Calculated properties

- MnNi3S4 (No. 215): r2SCAN unit-cell edge length a 5.107 Å, mass per unit volume 4.479 g cm⁻³, mean distance to the closest neighbouring atom 2.159 Å
- Tl(H2)(SH) (No. 26): r²SCAN shifted to the HSE06 gap with spin–orbit coupling refractive index na at 589 nm 2.47, refractive index n along [010] at λ = 589 nm 2.14, nc(589 nm) 2.36
- Fm-3m RbH(100) on Pnma GeS(100): r²SCAN+rVV10 with HSE06 band edges valence band offset (RbH relative to GeS) -0.624 eV, conduction band offset (RbH relative to GeS) 1.59 eV
- monoclinic Bi2Te2O5(TeO3)2, vacant O site, on the 4e position, fractional coordinates 0.06, 0.65, 0.34: HSE06 (+2/0) transition level above the valence band 2.20 eV, (+2/0) transition level below the conduction band 1.87 eV, (0/-2) transition level above the valence band 2.52 eV, (0/-2) transition level below the conduction band 1.54 eV
- 1T-ZrS2, electrons: HSE06 with spin–orbit coupling S at carrier concentration 1e+18 cm⁻³ and T = 900 K -760 μV/K, S at carrier concentration 1e+19 cm⁻³ and T = 900 K -562 μV/K, S at carrier concentration 1e+20 cm⁻³ and T = 900 K -365 μV/K, S at carrier concentration 1e+21 cm⁻³ and T = 900 K -180 μV/K
- Pt2Te3(0001) [R-3m] on top of NiSi(001) [Pnma]: r²SCAN+rVV10 interfacial work of separation 0.94 J m-2, minimum distance across the interface d_min 2.55 Å, interfacial contact potential 0.01 eV
- Rb2TiBr5Cl (No. 107): r²SCAN+rVV10 shifted to the HSE06 gap static refractive index n(0) 2.02, ε∞ 4.07, n(589 nm) 2.19, double refraction at long wavelengths 0.036, birefringence at a wavelength of 589 nm 0.053, direct absorption edge (α = 1 μm⁻¹) 2.70 eV
- C10H10O4S2 (P-1), at 6 GPa: HSE06+D3 mean atomic volume 8.1 Å³ per atom; vs measured: C10H10O4S2 (P-1) at ambient pressure: volume 10.29 Å³/atom (296 K, diffraction)